DFT results

Q: What does r2SCAN meta-GGA give for monoclinic Rb₂NbSbO₆ (#11)?
A: The net magnetization is 0.0 μB per atom.

Q: What does r2SCAN meta-GGA give for YSeH (P-6m2) (+0.8% uniaxial strain along [11-20])?
A: The computed minimum direct energy gap is 2.294 eV.

In experiments on AgF2 (Pbca), the density is 5.942 g/cm³ (293 K).
Q: What does DFT (PBE) give for AgF2 (Pa-3)?
A: The mass per unit volume is 5.76 g/cm^3, the energy relative to competing phases is 53 meV per atom, the cohesion energy is 2.71 eV per atom and the total density of states (TDOS) at EF is 0.40 per eV per atom.

Measurements on CuFeO2 (delafossite, rhombohedral, R-3m) find a saturation moment per atom of 1.25 μB (powder, in a saturating field, 8 K, pulsed-field magnetization). Measurements on CuFeO2 (R-3m) find an ordered moment of 4.4 μB (for Fe, by neutron diffraction).
Q: What does r2SCAN meta-GGA give for tetragonal CuFeO₂ (#92)?
A: The maximum local magnetic moment is 3.52 μ_B, the magnetization is 0.00 T and the energy of the lowest non-ferromagnetic order relative to the ferromagnetic state is -296 meV per magnetic atom.

Task: estimate the DFT (PBEsol) result for Ti2CN (P4/mmm).
Answer: average volume per atom 10 Å^3/atom

Task: estimate the r2SCAN+rVV10 result for tetragonal Mn₂NiSb (#129).
Answer: maximum local magnetic moment 3.89 μ_B, magnetization 0.20 T, spin polarization ratio at the Fermi energy (absolute value) 28 % and energy of the lowest non-ferromagnetic order relative to the ferromagnetic state -42 meV per magnetic atom

Q: What does r2SCAN meta-GGA give for tetragonal Ta₂Ru₅IrB (#129)?
A: The mass per unit volume is 14.39 g/cm^3, the energy relative to competing phases is 2 meV per atom, the cohesion energy is 7.20 eV per atom and the total density of states (TDOS) at EF is 0.52 per eV per atom.

Q: What does r2SCAN meta-GGA give for PdPt2Cu (P4/mmm)?
A: The E_f is -0.1 eV per atom.

Task: estimate the HSE06 hybrid DFT result for tetragonal AgCl₂ (#84).
Answer: computed VBM–CBM gap 1.7 eV

Q: What does DFT (PBE) give for YGa2 (P6/mmm)?
A: The density of states within about 0.2 eV of the Fermi energy is 0.416 states/eV per atom and the average Fermi velocity is 6.327 10⁵ m/s.

Task: estimate the r2SCAN+rVV10 result for monoclinic NaSn₂O₂F₅ (#12).
Answer: computed smallest direct band-gap energy Eg,dir 4.20 eV

Q: What does HSE06@PBE give for the (11-20) surface of GaAlN2 (P3m1) (4.7 Å film)?
A: The computed minimum direct energy gap is 2.885 eV.

Task: estimate the DFT (PBE) result for monoclinic LiMnCrF₆ (#13).
Answer: E_f -2.6 eV per atom

Q: What does r2SCAN meta-GGA give for Li2Mn3CuAs3 (Pmmn)?
A: The mass per unit volume is 4.96 g/cm^3 and the cohesion energy is 3.36 eV per atom.

Task: estimate the HSE06 hybrid DFT result for monoclinic ZnSiSbAs (#9).
Answer: computed smallest direct band-gap energy Eg,dir 1.49 eV and computed Eg^SOC 1.34 eV

Task: estimate the the Bethe-Salpeter equation (on r2SCAN's bands) result for LiSrN (P42/mmc).
Answer: BSE binding energy of the lowest singlet exciton 0.129 eV and offset above S1 of the lowest singlet exciton that is not optically dark 0.000 meV

Q: What does MACE-MPA-0 (machine-learned potential) give for tetragonal ZrTaGe₂ (#123)?
A: The E_f is -0.4 eV per atom.

Q: What does r2SCAN+rVV10 give for tetragonal SiS₂ (#137)?
A: The electron DOS mass is 0.59 mₑ, the m*e along the lightest axis is 0.29 mₑ, the heaviest principal electron mass is 2.54 mₑ, the splitting between the lowest and next conduction bands at the conduction band minimum is 0.29 eV, the valence-band DOS effective mass is 5.72 mₑ and the lowest hole effective mass in any crystal direction is 0.64 mₑ.

Q: What does r2SCAN meta-GGA give for PdAgH (P4/mmm)?
A: The mass per unit volume is 10.30 g/cm^3, the energy relative to competing phases is 13 meV per atom, the cohesion energy is 3.18 eV per atom and the total density of states (TDOS) at EF is 0.15 per eV per atom.

As measured, BN (F-43m) has a bulk modulus of 369 GPa (cubic).
Task: estimate the DFT (PBEsol) result for cubic BN.
Answer: bulk modulus K 386 GPa

Q: What does r2SCAN meta-GGA give for LuIr3B (Pm-3m)?
A: The mass per unit volume is 17.50 g/cm^3, the cohesion energy is 7.11 eV per atom and the total density of states (TDOS) at EF is 0.45 per eV per atom.

Task: estimate the optB86b-vdW result for CrB-type CaSi (+1.6% (001) biaxial strain, out-of-plane dimension fixed).
Answer: density of states within about 0.2 eV of the Fermi energy 0.454 states/eV per atom, average Fermi velocity 3.691 10⁵ m/s, E_strained − E_unstrained 4.659 meV per atom and half-trace of the in-plane stress tensor (compression negative) 1.981 GPa

Experiment gives CaZrO3 (Pnma) a density of 4.621 g/cm³ (perovskite type, X-ray cell volume).
Q: What does r2SCAN+rVV10 give for lakargiite (CaZrO₃)?
A: The mass per unit volume is 4.65 g/cm^3, the energy relative to competing phases is -20 meV per atom and the cohesion energy is 7.00 eV per atom.

In the lab, unstrained Mg2Si (Fm-3m) shows a volume of 21.34 Å³/atom (diffraction).
Task: estimate the PET-OMat-S (machine-learned potential) result for Mg2Si (Fm-3m) (-3% uniaxial strain along [001]).
Answer: average volume per atom 21 Å^3/atom

Task: estimate the r2SCAN+rVV10 result for tetragonal K₂RuCl₆ (#139).
Answer: maximum local magnetic moment 1.32 μ_B, magnetization 0.00 T and energy of the lowest non-ferromagnetic order relative to the ferromagnetic state -22 meV per magnetic atom

Q: What does HSE06 hybrid DFT give for KRa2Nb3O10 (Cmc21)?
A: The computed VBM–CBM gap is 3.8 eV.

Task: estimate the r2SCAN meta-GGA result for tetragonal K₄NaAlO₄ (#82).
Answer: computed VBM–CBM gap 2.1 eV

Task: estimate the SCAN result for orthorhombic BaI2 (Pnma).
Answer: hole conductivity effective mass (directional harmonic mean) 0.882 mₑ

Task: estimate the DFT (PBEsol) result for GeSnSi4N8 (P1).
Answer: unit-cell parameter a 5.774 Å, b 5.803 Å and lattice parameter c 5.808 Å

Task: estimate the r2SCAN meta-GGA result for ScSiB (Imma).
Answer: bulk modulus K 150 GPa

In experiments on NbAs2 (C2/m), the density is 7.41 g/cm³ (monoclinic).
Q: What does r2SCAN+rVV10 give for monoclinic NbAs₂ (#12)?
A: The mass per unit volume is 7.44 g/cm^3, the energy relative to competing phases is -90 meV per atom, the cohesion energy is 4.93 eV per atom and the total density of states (TDOS) at EF is 0.07 per eV per atom.

Q: What does r2SCAN meta-GGA give for orthorhombic SrCaCu₂O₄ (#38)?
A: The difference between the maximum and minimum plasma frequencies (r2SCAN) is 5.35 eV.